First-principles data

Formula, Space group, Case, experiment, Theory, V/N [Å³ per atom]
PdNiMnO6, P312, -, -, r²SCAN+rVV10, 10.5
Tl2K2S3, C2/m, -, -, r²SCAN+rVV10, 31.9
CuYAs, P-6m2, -, -, optB88-vdW, 19.4
Ti3TaNb2GeSi2, Amm2, -, -, r2SCAN, 16.0
InCuSe2, R-3m, ε_biax = -1.5% in the (0001) plane, unstrained InCuSe2 (I-42d): volume = 24.29 Å³/atom (diffraction), MACE-MPA-0 (machine-learned potential), 20.4
InNbTaC, P-6m2, -, -, r²SCAN+SOC, 15.7
Co3S4, Fd-3m, -, volume = 14.84 Å³/atom (diffraction), r²SCAN+D3, 14.8
CrMn3Mg2S8, C2/m, -, -, r2SCAN, 19.2
CoY3O6, Cmc21, -, -, r²SCAN+U, 13.3
U3Cs4Si4O17, Cm, -, "U3Cs4Si4O17 (C2/m): volume = 17.72 Å³/atom (293 K, diffraction)", r²SCAN+U, 17.9
Au3V, P63/mmc, -, -, PBEsol, 16.4
Tc2VSe4, P1, -, -, r2SCAN, 21.1